Simulation summary

Ba3Ag4Zn4 (space group Immm, no. 71) | r2SCAN | elastic tensor component C44: 12.4 GPa | elastic tensor component C55: 8.1 GPa | elastic tensor component C66: 7.9 GPa
Ag2Pd3Zn (space group P4/mmm, no. 123) | N12 (remark: without LO-TO splitting) | ω_max(Γ): 214 cm⁻¹
In4Se3S2 (space group C2/m, no. 12) | MACE-MPA-0 (machine-learned potential) | incompressibility: 38 GPa
LaV2Ir2 (space group I4/mmm) | r2SCAN | magnitude of the V quadrupole coupling constant: 1.93 MHz | highest-frequency V NQR line: 0.414 MHz
CdMnSe2 (space group P3m1, no. 156) | r2SCAN | θCW: -353 K
C9H17NO2 (space group P-1, no. 2) | r2SCAN+rVV10 | NN H–O separation: 0.98 Å | NN H–N separation: 1.02 Å | NN C–H separation: 1.09 Å | NN C–O separation: 1.25 Å
BeZnSi2P4 (space group I-42m, no. 121) | HSE06 | calculated Eg (direct): 1.55 eV
LaY2N3 (space group C2/m, no. 12) | HSE06 + SOC | Seebeck coefficient S (undoped, DOS scattering, 600 K): -770 uV/K | Seebeck coefficient S (undoped, DOS scattering, 900 K): -573 uV/K
MgGa2Se2S2 (space group R-3m), Eu on Mg's site, in the growth that favours it most | r2SCAN+rVV10 with HSE06 band edges | formation energy with the Fermi level at midgap: 0.70 eV
Sc3AlN2 (space group P63/mmc) | PBEsol | incompressibility: 133 GPa
Fe5Sn(PO4)6 (space group R3, no. 146), 119Sn Mössbauer spectrum | r2SCAN | isomeric shift of Sn referred to CaSnO3 or SnO2: -0.24 mm/s | quadrupole splitting ΔEQ of Sn: -0.22 mm/s | electric field gradient Vzz at Sn: 2.58 ×10²¹ V/m² | EFG asymmetry (Sn): 0.17
tetragonal scheelite bismuth orthovanadate, calculated at 300 K | r2SCAN | phonon thermal conductivity (κph): 1.7 W/(m·K) | lattice thermal conductivity κ_pure of isotopically pure material: 1.7 W/(m·K) | lattice thermal conductivity including grain-boundary scattering (100 nm grains): 1.6 W/(m·K) | lattice thermal diffusivity αL: 0.66 mm²/s | volumetric specific heat at constant volume: 2.52 MJ/(m³ K) | anharmonic linewidth/frequency (heat-capacity-weighted, %): 6.4; vs experiment: BiVO4 (C2/c): thermal conductivity = 1.74 W/(m K) (polycrystal, 96% dense, 295 K, laser flash diffusivity with DSC heat capacity)
Cs2CuCl4 (space group Pnma) | r2SCAN+rVV10 | electron DOS effective mass: 4.2 m_e | 300 K effective density of conduction-band states NC: 2.2e+20 cm⁻³ | splitting between the lowest CB and the next like-spin CB: 0.00 eV | energy separation to the opposite-spin conduction band minimum: 0.06 eV | hole mass: 2.1 m_e | mh* (DOS): 3.7 m_e
Al2IrO6 (space group P4_2/mnm, no. 136), (110) surface | r2SCAN | specific surface energy: 1.00 J/m^2
ZrTa3 (space group Cmmm) | r2SCAN | ε2^inter(0.5 eV): 118 | ε2^inter(0.75 eV): 55 | ε2^inter(1 eV): 31 | ε2^inter(1.25 eV): 19 | ε2^inter(1.5 eV): 11 | ε2^inter(2 eV): 6.9
Y2Ni8P (space group Amm2, no. 38) | r2SCAN | electric field gradient Vzz at Y: 3.15 ×10²¹ V/m² | EFG asymmetry (Y): 0.69 | electric field gradient Vzz at P: -0.53 ×10²¹ V/m² | EFG asymmetry (P): 0.38
amorphous ZrO2, O vacancy, mean over sites | r2SCAN (remark: the same calculation in HSE06 failed its lab check; a learned potential made the glass) | (-1/+2) defect level above the top of the valence band: 3.57 eV | (-2/+1) defect level above the top of the valence band: 3.77 eV
GaSb/Al0.375Ga0.625As0.4375Sb0.5625 heterojunction (substrate: GaSb(001)) | HSE06 + SOC | CBO (Al0.375Ga0.625As0.4375Sb0.5625 − GaSb): -0.050 eV | VBO (GaSb − Al0.375Ga0.625As0.4375Sb0.5625): 0.259 eV | calculated band gap of GaSb: 0.589 eV | calculated band gap of Al0.375Ga0.625As0.4375Sb0.5625: 0.797 eV
VRh3 (space group Pm-3m, no. 221), +0.8% isotropic strain within the (001) plane | PET-MAD-S 1.6 (machine-learned potential) | ΔE vs. the undeformed cell: 1.966 meV per atom | average in-plane stress (tensile positive): 2.962 GPa
Ba2Mg3ZnSn4 (space group P-4m2), 119Sn Mössbauer spectrum | r2SCAN | average isomer shift relative to CaSnO3 or SnO2: 2.03 mm/s
Pm-3m NiAl(110) on P6422 TaSi2(10-10) | r2SCAN+rVV10 | work of separation per unit area: 2.93 J/m^2 | shortest interfacial contact distance: 2.18 Å | contact potential difference Φ(NiAl) − Φ(TaSi2): 1.10 eV
Tm2NpN4 (space group Pbam) | r2SCAN | heat of formation: -1.80 eV atom⁻¹
RbAlF4(001) [P4/mbm] on HfZrO4(001) [P-1] [baddeleyite (001)] | r2SCAN+rVV10 | work of separation per unit area: 0.23 J/m^2 | shortest interfacial contact distance: 2.97 Å | interface dipole (ID): -0.65 eV
Nb4MoRu (space group P4/mmm, no. 123) | r2SCAN | intraband plasma frequency: 5.62 eV | vF,rms: 6.47 ×10⁵ m/s | ρλ: 11.4 ×10⁻¹⁶ Ω m² | lowest plasma frequency ωp: 4.45 eV | maximum plasma energy ħω_p: 6.13 eV | figure of merit ρλ along the optimal transport axis: 9.59 ×10⁻¹⁶ Ω m²